1. ordered Mg0.5Zn0.5O (R-3m, rhombohedral): PET-OMAD-S+D3(BJ) (machine-learned potential) atomic volume 9.3 A^3/atom
2. Au4CaGa4U (P4mm, tetragonal): DFT (PBE) formation enthalpy -0.40 eV per atom
3. B1 AsSc, -2.4% biaxial strain in the (001) plane: r2SCAN meta-GGA softest optical mode frequency at q = 0 (negative if unstable) 221.0 1/cm, phonon-limited basal-plane resistivity at 300 K 13.82 μΩ-cm, phonon-limited resistivity along the c axis at 300 K 16.99 μΩ-cm, dimensionless electron–phonon coupling λel-ph 0.102, electron mean free path at 300 K 33.18 nm; vs measured: unstrained AsSc (Fm-3m): resistivity 219 μΩ cm (powder, 300 K, four-lead)
4. LiMnP (Pnma, orthorhombic): r2SCAN+rVV10 formation enthalpy -0.74 eV per atom
5. O4SmV (I4_1/a, tetragonal): r2SCAN meta-GGA mass density 5.91 g/cm³, ΔE vs. competing phases 21 meV atom⁻¹
6. Be2(CO3)F2 (Pba2): r2SCAN meta-GGA atomic volume 10.8 A^3/atom
7. Ba4OSb2 (Cmcm, orthorhombic): r2SCAN meta-GGA mh* along the heaviest direction 5.09 m_0, splitting between the top two valence bands at the VBM 0.00 eV, smallest vertical gap to the next band up among states near the conduction band edge 0.42 eV, minimum energy spacing between the highest and second-highest valence bands near the band edge 0.00 eV, energy separation between the CBM and the opposite-spin conduction band edge 0.00 eV, absolute VBM offset between spin channels 0.00 eV
8. Fe4PSe3 (P4mm, tetragonal): r2SCAN+rVV10 computed bandgap 0.00 eV
9. IrZr2 (I4/mcm, tetragonal): r2SCAN meta-GGA mass density 10.19 g/cm³, E_coh per atom 6.90 eV per atom, electronic density of states at the Fermi level N(EF) 0.973 per eV per atom
10. Cl6LiMn2 (C2/c, monoclinic): r2SCAN+U mass density 2.89 g/cm³, ΔE vs. competing phases 46 meV atom⁻¹, electronic density of states at the Fermi level N(EF) 0.06 per eV per atom
11. LaRbSe2 (R-3m, rhombohedral): r2SCAN meta-GGA r2SCAN high-frequency relative permittivity 4.77
12. spinel MnSc2Se4, double counting: following, kelvin: 600: PBEsol+DMFT at 600 K, paramagnetic DMFT band gap in the paramagnetic phase 1.3 eV, DMFT long-time local moment along one axis in the paramagnetic state, maximum over sites 4.8 μ_B, max. local √⟨m_z²⟩ (DMFT) 4.79 μ_B
13. MgPtF6 (R-3): HSE06 hybrid DFT formation enthalpy -2.32 eV per atom
14. CaMg3Te4 (R-3m): r2SCAN+rVV10 net spin moment 0.00 μ_B/atom
15. MnN5Nb4 (Pmm2, orthorhombic): r2SCAN meta-GGA mass density 7.77 g/cm³, ΔE vs. competing phases 40 meV atom⁻¹, E_coh per atom 6.44 eV per atom, electronic density of states at the Fermi level N(EF) 0.17 per eV per atom
16. F3LiMn (R3c, rhombohedral): r2SCAN meta-GGA mass density 3.62 g/cm³, ΔE vs. competing phases 16 meV atom⁻¹, E_coh per atom 4.48 eV per atom
17. GeNaO5Sb (C2/c, monoclinic): DFT (PBE) computed lowest direct bandgap 1.99 eV
18. NaGd2CrS5 (Cmcm): DFT (PBE) mass density 4.56 g/cm³, ΔE vs. competing phases 120 meV atom⁻¹, E_coh per atom 4.59 eV per atom
19. Al2Mg2SSe4 (P-3m1, trigonal): a thermal average over PBEsol's bands (fitted to HSE06's, with spin-orbit coupling) conductivity effective mass of holes from the HSE06 band structure 0.874 m_0
20. Cl2Mg (Pnnm, orthorhombic): r2SCAN+rVV10 net spin moment 0.00 μ_B/atom
21. zinc-blende SiGe (F-43m): DFT (PBE) modulus of rigidity (Hill average) 55.32 GPa, polycrystalline Young's modulus (Hill) 133.1 GPa, ΔE relative to P3m1 6.02 meV atom⁻¹
22. AlTi(100) slab (P4/nmm, tetragonal), 9.8 Å film: r2SCAN+rVV10 work function 3.54 eV
23. Rb2MgZnBr6 (P4/m): HSE06 hybrid DFT computed bandgap 2.85 eV
24. CaAlSiH (P3m1): DFT (PBEsol) single-crystal elastic constant C44 41.60 GPa, VRH Poisson's ratio 0.207, polycrystalline P-wave velocity 6.828 km s⁻¹, transverse wave speed cT in a polycrystalline solid 4.148 km s⁻¹, Debye temperature from elastic constants 533.5 K
25. F8LaSb (Cccm, orthorhombic): r2SCAN meta-GGA mass density 3.84 g/cm³, E_coh per atom 4.59 eV per atom
26. rock salt BaTe, +1% biaxial strain in the (001) plane: MACE-MPA-0 (machine-learned potential) strain-induced change in total energy 2.140 meV atom⁻¹, ⟨σ∥⟩ (tension positive) 0.753 GPa
27. As2SrZn2 (P-3m1, trigonal): DFT (PBEsol) (remark: without LO-TO splitting) top zone-centre optical mode 197 1/cm
28. BeMnSb (R3m, rhombohedral): r2SCAN meta-GGA atomic volume 17.5 A^3/atom
29. O15Pb5Ta4 (C2, monoclinic): HSE06 hybrid DFT net spin moment 0.00 μ_B/atom
30. Ga2S3 (R-3c, rhombohedral): DFT (PBEsol) (remark: without LO-TO splitting) top zone-centre optical mode 362 1/cm; vs measured: Ga2S3 (Cc): highest zone-centre phonon 411 cm⁻¹ (powder, infrared spectroscopy)
31. F–Si–O–Si(NH)–Br dimer structure under +2% strain: DFT (PBE) energy cost of strain and steric crowding 0.65 eV per dimer, ionization energy (IE) 5.49 eV
32. FeMn2O6 (P1, triclinic): r2SCAN+U (remark: the magnetic order is undecided) maximum local moment m_max 3.85 μ_B, volume magnetization μ0M 0.00 T, magnetic energy difference ΔE = E_other − EFM (lowest-energy other order) -20.7 meV per magnetic atom